Experimental results

compound & method & volume of the unit cell [Å³] \\
\hline
Zr3GeO8 (I-42m, Z = 2, neutron diffraction) & experiment & 264.3 \\
NaTaO3 (cubic perovskite type, Pm-3m, 5 atoms per cell) & experiment & 58.77 \\
SmGeRu (Pnma, Z = 4, diffraction) & experiment & 229.4 \\
TlV4O10 (C2/m, 30 atoms per cell, diffraction) & experiment & 404.8 \\
B2Pb4SO10 (P21/c, Z = 4, 294 K, diffraction) & experiment & 989.1 \\
Mn3AuN (Pm-3m, Z = 1, 295 K) & experiment & 65.13 \\
HgS (zincblende, F-43m, 8 atoms per cell, 300 K) & experiment & 200.2 \\
RbLuSe2 (R-3m, hexagonal axes, 12 atoms per cell, 153 K, diffraction) & experiment & 348.7 \\